Computed values

Crystal & Space group & System & Method & Remark & Result & expt. \\
\hline
ScMgSn & I4/mmm & - & r2SCAN, from the Fermi surface & - & average plasma frequency 2.88 eV & - \\
SnGeS4 & I-4 & +4.5% biaxial strain in the (100) plane & HSE06 & - & mean atomic volume 29.0 Å3/atom & - \\
intermetallic VCoPt$_2$ & P4/mmm & - & r2SCAN & - & V$_{zz}$(V) -2.36 ×10²¹ V/m²; V quadrupolar asymmetry parameter η$_Q$ 0.00; V quadrupolar coupling constant C$_Q$ (absolute value) 2.96 MHz; position of the highest-frequency peak in the vanadium NQR spectrum 0.635 MHz; Co quadrupolar asymmetry parameter η$_Q$ 0.00 & - \\
Y2Ni2Si3 & Cmcm & - & r2SCAN & - & ΔE$_f$ -0.81 eV per atom & - \\
europium chromium fluoride (EuCrF$_5$) & P2$_1$/c & - & r2SCAN+U & - & saturation magnetization 1.09 T; DOS spin polarization at E$_F$ 100 % & - \\
Al2 O7 Si1 Sr2 & P2$_1$ & - & r2SCAN & signs depend on the cell's orientation & r$_{43}$^el -0.06 pm/V; r$_{12}$^el 0.07 pm/V; r$_{41}$^el -0.08 pm/V; r$_{22}$^el 0.14 pm/V; r$_{32}$^el -0.06 pm/V; r$_{52}$^el -0.08 pm/V & - \\
Mg6ZnO7 & I4/mmm & - & TASK & - & directional harmonic mean hole mass ⟨1/m$_h$*⟩⁻¹ 0.847 m0 & - \\
KAuTe2 & P4/mbm & - & r2SCAN+rVV10 & - & V$_{zz}$(K) 0.079 ×10²¹ V/m²; K quadrupolar asymmetry parameter η$_Q$ 0.00; K quadrupolar coupling constant C$_Q$ (absolute value) 0.115 MHz; position of the highest-frequency peak in the potassium NQR spectrum 0.058 MHz; V$_{zz}$(Te) -56.3 ×10²¹ V/m²; Te quadrupolar asymmetry parameter η$_Q$ 0.01 & - \\
Au$_2$Bi/AlN(0001) contact & - & - & r2SCAN & - & interfacial energy γ 1.35 J/m² & - \\
Nd1 O6 Sb1 Sr2 & P2$_1$/c & - & r2SCAN & - & bulk modulus B$_0$ 136 GPa & - \\
Sr$_3$Sn$_2$O$_7$(100) [Cmcm]/SiGe(110) [F$\bar{4}$3m] interface & - & - & r2SCAN+rVV10 with HSE06 band edges & - & valence-band edge of Sr$_3$Sn$_2$O$_7$ above that of SiGe -3.12 eV; conduction-band edge of Sr$_3$Sn$_2$O$_7$ above that of SiGe 0.00 eV & - \\
hafnium titanium vanadium nitride (HfTi$_2$VN$_4$) & P3m1 & - & PBEsol & - & mean atomic volume 9.6 Å3/atom & - \\
BaZr2F11 & Ibam & (010) surface, ending in F over 2 F & r2SCAN & - & surface formation energy 0.34 J/m² & - \\
SrTiIrIn & F-43m & - & N12 & doubtful: the cell is unstable against strain in DFT & aggregate compressional wave velocity V$_P$ 3.624 km s⁻¹; aggregate shear-wave velocity V$_S$ 1.262 km s⁻¹; θ$_D$^el 159.1 K & - \\
HgF$_2$(111) [Fm$\bar{3}$m]/GaAs(111)A [F$\bar{4}$3m], lattice match 3 & - & - & r2SCAN+rVV10 & - & interfacial work of separation 2.24 J/m²; shortest distance across the interface 1.80 angstrom; interfacial dipole energy 1.35 eV & - \\
intermetallic Ta$_3$Au$_5$ & P4/mmm & - & SevenNet-0 (machine-learned potential) & - & Voigt–Reuss–Hill shear modulus 22.20 GPa; E$_{Hill}$ 64.21 GPa; elastic stiffness c11 198.8 GPa; elastic stiffness c12 192.8 GPa; elastic stiffness c13 182.0 GPa; elastic stiffness c33 306.8 GPa & - \\
Pb & Im-3m & +0.5% uniaxial strain along [001] & r2SCAN & - & mean atomic volume 31.0 Å3/atom & unstrained Pb (Fm-3m): volume 30.33 Å³/atom (diffraction) \\
Cs1 K1 O7 Rb2 V2 & C2/m & - & r2SCAN & - & average Cs Bader charge 0.87 e; average Rb Bader charge 0.88 e; average K Bader charge 0.88 e; average V Bader charge 2.22 e; average O Bader charge -1.13 e & - \\
N2 Si1 Ti3 & P6$_3$/mmc & - & r2SCAN & - & V$_{zz}$(Si) -8.14 ×10²¹ V/m²; Si quadrupolar asymmetry parameter η$_Q$ 0.00; V$_{zz}$(N) -0.14 ×10²¹ V/m²; N quadrupolar asymmetry parameter η$_Q$ 0.00; N quadrupolar coupling constant C$_Q$ (absolute value) 0.067 MHz; position of the highest-frequency peak in the nitrogen NQR spectrum 0.050 MHz & - \\
C2 Cd1 O6 Rb2 & R$\bar{3}$m & - & r2SCAN & - & m$_n$* parallel to the (001) plane 0.49 m0; m$_e$* along c 1.4 m0 & - \\
khatyrkite (CuAl$_2$) & - & - & r2SCAN & - & ΔE$_f$ -0.16 eV per atom & formation enthalpy -9.75 kcal/mol (298 K) \\
intermetallic AgCu$_8$ & I4/mmm & under biaxial strain of +0.8% in the (001) plane & EAM (force field) & - & mean atomic volume 12.5 Å3/atom & - \\
LaBO$_3$(011) [Pnma]/SnO$_2$(101) [P4$_2$/mnm] & - & - & r2SCAN+rVV10 & - & interfacial work of separation 1.16 J/m²; shortest distance across the interface 2.06 angstrom; interfacial dipole energy -2.67 eV & - \\
double perovskite Sm$_2$CoMnO$_6$ & - & - & r2SCAN+U & - & site-averaged Co spin moment (incl. induced contributions) 3 μ_B; site-averaged Mn spin moment (incl. induced contributions) 3 μ_B & - \\